{"compound": "cubic SrF2", "space_group": "Fm-3m", "system": "(111) surface, 13.5 Å film", "method": "HSE06@PBE", "calculated direct band gap [eV]": 8.407}
{"compound": "cubic calcium fluoride", "space_group": "Fm-3m, no. 225", "system": "at 8 GPa", "method": "GGA-PBEsol", "remark": "without LO-TO splitting", "highest-frequency Γ mode without LO–TO splitting [1/cm]": 361, "measured": "CaF2 (fluorite, Fm-3m) at ambient pressure: highest zone-centre phonon 320 cm⁻¹ (Raman spectroscopy)"}
{"compound": "alpha-dicalcium silicate", "space_group": "P-3m1, no. 164", "method": "r²SCAN", "density ρ [g/cm³]": 2.93, "cohesive energy [eV per atom]": 6.11, "measured": "density 2.96 g/cm³ (α, 1773 K, X-ray powder diffraction)"}
{"compound": "tetragonal TiNb2Al", "space_group": "P42/mmc, no. 131", "method": "r²SCAN", "mean atomic volume [A^3/atom]": 17}
{"compound": "Y4CuCo3O12", "space_group": "P-1", "method": "r²SCAN+U", "maximum on-site magnetic moment [μ_B]": 0.94, "μ_0M [T]": 0.11, "FM stabilisation energy against the most favourable competing order [meV per magnetic atom]": 44}
{"compound": "monoclinic K3TaSe6", "space_group": "C2, no. 5", "system": "no spin", "method": "r²SCAN", "density ρ [g/cm³]": 3.92, "cohesive energy [eV per atom]": 3.60}
{"compound": "monoclinic SnZn2O3", "space_group": "Cm, no. 8", "method": "LDA", "mean atomic volume [A^3/atom]": 13}
{"compound": "monoclinic NiCr2S4", "space_group": "C2/m, no. 12", "method": "r²SCAN", "conduction-band density of states effective mass [m_e]": 1.81, "m*_e along the lightest axis [m_e]": 1.03, "largest principal value of the conduction-band effective mass tensor [m_e]": 3.19, "energy of the next band above the CBM at the same k-point, relative to the CBM [eV]": 0.36, "hole density-of-states effective mass [m_e]": 1.93, "hole effective mass in the lightest direction [m_e]": 0.62}
{"compound": "orthorhombic V2BeAl4Si", "space_group": "Pmm2, no. 25", "method": "GGA-PBE", "mean atomic volume [A^3/atom]": 14}
{"compound": "Hf2N2IBr", "space_group": "Pmm2", "method": "r²SCAN", "electron band mass [m_e]": 0.48}
{"compound": "rhombohedral Ca3CuOsO6", "space_group": "R-3c, no. 167", "method": "r²SCAN", "density ρ [g/cm³]": 5.78, "cohesive energy [eV per atom]": 5.43}
{"compound": "CaGaSiH", "space_group": "P3m1", "system": "+3% biaxial strain in the (0001) plane", "method": "HSE", "calculated VBM–CBM gap [eV]": 0.5}
{"compound": "tetragonal LaAgBi2", "space_group": "P4/nmm, no. 129", "method": "PBEsol with the coupling to phonons", "γ [mJ/(mol K²)]": 5.09}
{"compound": "rhombohedral RbLi6NbO6", "space_group": "R-3m, no. 166", "method": "r²SCAN", "density ρ [g/cm³]": 3.69, "ΔE vs. competing phases [meV per atom]": 0, "cohesive energy [eV per atom]": 4.72}
{"compound": "orthorhombic CaCuIn2", "space_group": "Cmcm, no. 63", "method": "r²SCAN+rVV10", "mean atomic volume [A^3/atom]": 22, "measured": "volume 22.09 Å³/atom (diffraction)"}
{"compound": "monoclinic CuFeOF3", "space_group": "P21, no. 4", "method": "r²SCAN+rVV10", "largest altermagnetic band splitting [eV]": 0.13, "mean altermagnetic band splitting [eV]": 0.033, "energy of the lowest non-altermagnetic order relative to the lowest altermagnetic order [meV per magnetic atom]": 1.7}